DFT results

Within GGA-PBEsol, the (101) surface of Rh1 Sn2 (No. 140) (d$_{slab}$ = 10.6 Å) is found to have a D(E) averaged from about 0.2 eV below to about 0.2 eV above E$_{F}$ of 0.574 states/eV per atom.
Within GW (G0W0 from r2SCAN), Se3 Zr1 (No. 11) is found to have a calculated direct gap E$_{g}$^dir of 1.56 eV, a Z$_{VBM}$ of 0.77, a Z$_{CBM}$ of 0.77, a calculated fundamental gap including spin–orbit effects of 1.22 eV and a calculated smallest direct gap including spin–orbit coupling (SOC) of 1.46 eV. Experiment gives it a band gap of 1.1 eV (single crystal, 295 K, optical absorption).
Antisite indium on the aluminum sublattice in Al1 Cu2 In1 Te4 (No. 121) (in the growth limit that most favours this defect) was studied in r2SCAN+rVV10 with HSE06 band edges, where its E$_{f}$(q = 0, E$_{F}$ = E$_{VBM}$) equals 0.06 eV.
Ti3PdC2 (P63/mmc) was studied in r²SCAN, where its Pd-site V$_{zz}$ equals 12.6 ×10²¹ V/m², its palladium electric field gradient (EFG) asymmetry parameter equals 0.00, its magnitude of e²qQ/h at the Pd site equals 201 MHz, its position of the highest-frequency peak in the palladium NQR spectrum equals 60.3 MHz, its C-site V$_{zz}$ equals 0.33 ×10²¹ V/m² and its carbon electric field gradient (EFG) asymmetry parameter equals 0.00.
LaCo2BC (I4mm) was studied in SevenNet-l3i5 (machine-learned potential), where its Hill-averaged shear modulus G$_{H}$ equals 51.62 GPa, its Hill Young's modulus E$_{H}$ equals 137.8 GPa, its C11 equals 270.2 GPa, its C12 equals 126.8 GPa, its C13 equals 75.25 GPa and its C33 equals 189.3 GPa.
Within r2SCAN+rVV10, Ca1 Cu1 Se1 Te2 Y1 (No. 63) is found to have an incompressibility of 52 GPa.
Al3 Au3 La1 (No. 59) was studied in r²SCAN, where its avg. Bader charge (La) equals 1.60 e, its avg. Bader charge (Au) equals -2.19 e and its avg. Bader charge (Al) equals 1.66 e.
Al5 Hf1 Ir6 (No. 71) was studied in r²SCAN, where its orbital-resolved DOS at E$_{F}$ for Hf 5d (eV⁻¹ per Hf atom) equals 0.21, its orbital-resolved DOS at E$_{F}$ for Ir 5d (eV⁻¹ per Ir atom) equals 0.29 and its orbital-resolved DOS at E$_{F}$ for Al 3p (eV⁻¹ per Al atom) equals 0.095.
Ca1 Hf1 O3 (No. 148) was studied in r2SCAN shifted to the HSE06 gap, where its refractive index at 589 nm (E ⊥ c) equals 1.94 and its n (E ∥ c, λ = 589 nm) equals 1.88.
Within r²SCAN, Al1 B2 (No. 191) is found to have a ρ$_{a}$(300 K) of 4.2 μΩ-cm and a resistivity parallel to c at 300 K of 3.5 μΩ-cm.
Within HSE06, C1 N1 Nb1 Ta1 (No. 186) is found to have an E$_{f}$ of -0.92 eV/atom.
Al4 Ca2 Co1 Ge2 (No. 139) was studied in r²SCAN, where its Eliashberg coupling constant λ equals 0.26, its share of the total EPC constant due to the three lowest-frequency phonon branches equals 13 %, its T$_{c}$ equals 0.00 K, its anisotropic superconducting transition temperature equals 0.00 K, its renormalized Sommerfeld coefficient γ$_{0}$(1 + λ$_{ep}$) equals 6.3 mJ/(K² mol of formula units) and its D(E$_{F}$) including both spins equals 0.24 per eV per atom.
Cadmium incorporated on the aluminum sublattice (site 1 of 2) in Al3 Ni4 Zn1 (No. 123) (1 in every 12 substituted) was studied in HSE06, where its D(E) averaged from about 0.4 eV below to about 0.4 eV above E$_{F}$ equals 0.341 states/eV per atom.
Within r2SCAN shifted to the HSE06 gap, BiGa2Al(BO3)4 (C2) is found to have a static refractive index n(0) of 1.88, an optical permittivity ε$_{opt}$ of 3.52, a RI at 589 nm of 1.90, an optical anisotropy Δn in the long-wavelength limit of 0.081, a Δn(589 nm) of 0.086 and a reciprocal dispersive power of 44.
Br1 Eu1 I1 (No. 62) was studied in r2SCAN+rVV10, where its gravimetric heat capacity at constant volume (298 K) equals 0.205 J/g·K.
Within r2SCAN+rVV10 with HSE06 band edges, the MoSi$_{2}$(110)/ML antimonene contact (remark: this method failed a lab check: a barrier's change between two contacts, against spectra) is found to have an n-type SBH of 0.601 eV and a p-type SBH of 0.868 eV.
Within HISS, the (100) surface of Al1 Ga1 Mn4 (No. 65) (d$_{slab}$ = 7.8 Å) is found to have a calculated E$_{g}$ of 0.00 eV.
Mn1 N2 Si1 (No. 33) was studied in r²SCAN, where its phonon free energy at 50 K equals 90 meV atom⁻¹, its phonon free energy at 100 K equals 90 meV atom⁻¹, its phonon free energy at 200 K equals 84 meV atom⁻¹, its phonon free energy at 298 K equals 72 meV atom⁻¹, its phonon free energy at 600 K equals 6 meV atom⁻¹ and its phonon free energy at 1000 K equals -134 meV atom⁻¹.
Within r2SCAN+U+rVV10, I6 Mn1 Sn2 (No. 162) is found to have a Mn 3d orbital occupancy per atom of 5.2, a mean energy of the filled manganese 3d states measured from the valence band edge of -4.41 eV, a Sn 5s orbital occupancy per atom of 2.0, a mean energy of the filled tin 5s states measured from the valence band edge of -5.49 eV, a Sn 5p orbital occupancy per atom of 1.7 and an I 5p orbital occupancy per atom of 5.3.
Within r²SCAN, Ca2Ag2Zn3 (C2/m) is found to have an orbital-resolved DOS at E$_{F}$ for Ca 3d (eV⁻¹ per Ca atom) of 0.55, an orbital-resolved DOS at E$_{F}$ for Ag 4d (eV⁻¹ per Ag atom) of 0.031 and an orbital-resolved DOS at E$_{F}$ for Zn 3d (eV⁻¹ per Zn atom) of 0.006.
A phosphorus self-interstitial in Ba1 Mg2 P2 (No. 164) was studied in r2SCAN+rVV10 with HSE06 band edges (remark: further charges may be stable), where its (3+/1+) defect level above the top of the valence band equals 0.48 eV, its (3+/1+) defect level below the bottom of the conduction band equals 1.30 eV, its (1+/1-) defect level above the top of the valence band equals 1.11 eV and its (1+/1-) defect level below the bottom of the conduction band equals 0.68 eV.
The (010) surface of Mg2PdAu6 (C2/m) (3.9 Å film) was studied in r2SCAN+SOC (remark: doubtful: it includes the strain energy of another functional's geometry), where its surface energy equals 1.24 J/m².
SrCa5 (Amm2) was studied in r²SCAN, where its closest Sr–Sr contact distance equals 4.00 Å.
Al1 Fe1 Rh2 (No. 123) was studied in r²SCAN, where its net magnetic moment μ equals 0.00 μB/atom.